Li2SrTe2 (P-3m1), element: Sr by PET-MAD, harmonic (on a structure that the potential relaxed and DFT didn't) => upper-to-lower edge frequency ratio of the lowest phonon band gap (machine-learning potential, 1 if no gap) 1.43, ZPE (MLIP) 31.0 meV/atom, vibrational entropy at 298 K from a machine-learning potential 180.0 J/(mol K), harmonic phonon heat capacity at 298 K calculated with a machine-learned potential 116.5 J/(mol K), MLIP-predicted mean strontium phonon frequency 108 cm^-1, one-dimensional root-mean-square displacement of strontium at 298 K (MLIP) 0.109 Å
I3MgNa (R-3) by r2SCAN, harmonic => band-edge frequency ratio f_upper/f_lower of the first phononic bandgap calculated with r2SCAN (1 if no gap exists) 1.2, zero-point energy (r2SCAN) 19.1 meV/atom, harmonic vibrational entropy at 298 K from r2SCAN 234.5 J/(mol K)
Al2Li2Ni5Zn (R3m) by PET-OMat, quasi-harmonic to first order, at constant pressure (on a structure that the potential relaxed and DFT didn't) => MLIP-predicted specific heat at constant pressure at 300 K 222 J/(mol K)
cubic boron antimonide (BSb) by GGA-PBEsol => mean linear expansion coefficient α at 300 K 4.533 10⁻⁶/K, Grüneisen parameter at 300 K 0.839, constant-pressure heat capacity (Cp) at 300 K 37.36 J/(mol K), S(298.15 K) 41.72 J/(mol K)
NbW2 (I4/mmm) by GGA-PBEsol => S(298.15 K) 93.30 J/(mol K)
zircon lutetium orthovanadate (LuVO4) by GGA-PBEsol => mean linear expansion coefficient α at 300 K 3.873 10⁻⁶/K, Grüneisen parameter at 300 K 0.694, constant-pressure heat capacity (Cp) at 300 K 112.20 J/(mol K), S(298.15 K) 122.40 J/(mol K) [observed: linear thermal expansion coefficient 6.34 10⁻⁶/K (zircon, 298 to 1273 K, average over axes, high-temperature XRD)]
pyrite-type nickel diselenide, double counting: fixed, kelvin: 600 by PBEsol+DMFT at 600 K with a fixed double counting, paramagnetic => DMFT mass enhancement 1/Z 1.6, γ_DMFT per f.u. 9.3 mJ/(mol K²), max. long-lived local moment mz (DMFT, PM phase) 0.4 μ_B, largest instantaneous local magnetic moment along one axis from DMFT 1.10 μ_B [observed: NiSe2 (Pa-3): Sommerfeld coefficient 8.49 mJ/(mol K²) (by heat capacity)]
Mn2NiV3 (Cmcm), element: Ni by a learned potential, harmonic, at constant volume, on a structure that the potential relaxed and DFT didn't => harmonic phonon heat capacity at 298 K calculated with a machine-learned potential 135.6 J/(mol K)
lanthanum iodide (LaI3) (P6_3/m) by a learned potential, harmonic, at constant volume, on a structure that the potential relaxed and DFT didn't => harmonic phonon heat capacity at 298 K calculated with a machine-learned potential 98.0 J/(mol K) [observed: LaI3 (Cmcm): heat capacity 23.899 cal/(mol K) (298 K)]
nickel hydride (NiH) (Fm-3m) by PET-OMAD-S (machine-learned potential) => mean linear expansion coefficient α at 300 K 7.765 10⁻⁶/K, Grüneisen parameter at 300 K 1.363, constant-pressure heat capacity (Cp) at 300 K 30.84 J/(mol K), S(298.15 K) 29.54 J/(mol K)
Cu2LiO4V (Pmn2_1) by a learned potential, harmonic, on a structure that the potential relaxed and DFT didn't => upper-to-lower edge frequency ratio of the lowest phonon band gap (machine-learning potential, 1 if no gap) 1.24, ZPE (MLIP) 61.9 meV/atom, vibrational entropy at 298 K from a machine-learning potential 196.0 J/(mol K)
ordered Mg0.5Zn0.5Te (P3m1) by PET-OMAD-S (machine-learned potential) => lowest q = 0 optical phonon frequency ν_opt (minus sign if imaginary) 36.67 cm^-1, mean linear expansion coefficient α at 300 K 4.220 10⁻⁶/K, linear thermal expansion coefficient perpendicular to the c axis at 300 K 13.96 10⁻⁶/K, αc at 300 K -15.25 10⁻⁶/K, Grüneisen parameter at 300 K 0.400, constant-pressure heat capacity (Cp) at 300 K 47.56 J/(mol K)
CaMg3O4 (Pm-3m) by GGA-PBE => mean linear expansion coefficient α at 300 K 15.10 10⁻⁶/K, Grüneisen parameter at 300 K 1.973, constant-pressure heat capacity (Cp) at 300 K 165.84 J/(mol K), S(298.15 K) 147.36 J/(mol K)
WSTe (F-43m) by PET-OMAD-S (machine-learned potential) => lowest q = 0 optical phonon frequency ν_opt (minus sign if imaginary) 74.73 cm^-1, mean linear expansion coefficient α at 300 K 6.472 10⁻⁶/K, Grüneisen parameter at 300 K 0.747, constant-pressure heat capacity (Cp) at 300 K 68.97 J/(mol K), S(298.15 K) 99.27 J/(mol K)
GeTiY (P4/nmm) by a learned potential, quasi-harmonic to first order, at constant pressure, on a structure that the potential relaxed and DFT didn't => MLIP-predicted specific heat at constant pressure at 300 K 71.1 J/(mol K)
strontium digallide (SrGa2) (P6/mmm) by PET-OMAD-S (machine-learned potential) => S(298.15 K) 126.15 J/(mol K)
AuInO2 (P63/mmc) by PBEsol, harmonic => vibrational entropy at 298 K (PBEsol) 109.2 J/(mol K), lowest phonon frequency at cell-doubling q-points (PBEsol, negative if imaginary) 18 cm^-1, highest zone-centre vibrational frequency in PBEsol neglecting LO–TO splitting 654 cm^-1, average phonon wavenumber in GGA-PBEsol 285 cm^-1, E_ZPE from PBEsol phonons 53.0 meV/atom, upper-to-lower edge frequency ratio of the lowest phonon band gap (PBEsol, 1 if no gap) 1.23
Cu2ZnGa (Pnma) by a learned potential, quasi-harmonic to first order, at constant pressure, on a structure that the potential relaxed and DFT didn't => MLIP-predicted specific heat at constant pressure at 300 K 99.2 J/(mol K)
Cu3Au-type InPt3 by GGA-PBEsol => lowest q = 0 optical phonon frequency ν_opt (minus sign if imaginary) 103.2 cm^-1, mean linear expansion coefficient α at 300 K 10.09 10⁻⁶/K, Grüneisen parameter at 300 K 2.696, constant-pressure heat capacity (Cp) at 300 K 101.20 J/(mol K), S(298.15 K) 165.00 J/(mol K)
rock-salt lead telluride (PbTe) (Fm-3m) by PET-OMAD-S (machine-learned potential) => mean linear expansion coefficient α at 300 K 25.31 10⁻⁶/K, Grüneisen parameter at 300 K 2.518, constant-pressure heat capacity (Cp) at 300 K 52.22 J/(mol K), S(298.15 K) 111.02 J/(mol K) [observed: linear thermal expansion coefficient 19.91 10⁻⁶/K (300 K, neutron powder diffraction), Grüneisen parameter 2.03 (rocksalt, temperature-independent value, diffraction), heat capacity 50.2 J/(mol K) (rocksalt, 300 K), standard entropy 110 J/(mol K) (altaite, 298.15 K)]
BaMg2Sb2 (P-3m1) by PET-OMAD-S (machine-learned potential) => lowest q = 0 optical phonon frequency ν_opt (minus sign if imaginary) 70.34 cm^-1, mean linear expansion coefficient α at 300 K 13.92 10⁻⁶/K, linear thermal expansion coefficient perpendicular to the c axis at 300 K 4.261 10⁻⁶/K, αc at 300 K 33.22 10⁻⁶/K, Grüneisen parameter at 300 K 1.236, constant-pressure heat capacity (Cp) at 300 K 121.40 J/(mol K)
ordered Cs0.5Rb0.5Br (P4/mmm) by GGA-PBEsol => mean linear expansion coefficient α at 300 K 40.72 10⁻⁶/K, Grüneisen parameter at 300 K 1.698, constant-pressure heat capacity (Cp) at 300 K 52.56 J/(mol K), S(298.15 K) 114.04 J/(mol K)
half-Heusler lithium zinc arsenide (LiZnAs) by PET-OMAD-S (machine-learned potential) => mean linear expansion coefficient α at 300 K 17.31 10⁻⁶/K, Grüneisen parameter at 300 K 1.361, constant-pressure heat capacity (Cp) at 300 K 69.45 J/(mol K), S(298.15 K) 90.12 J/(mol K)
BaCuFeO5Tm (P4mm) by PBEsol, harmonic, at constant volume => PBEsol harmonic phonon heat capacity CV at 298 K 188.1 J/(mol K)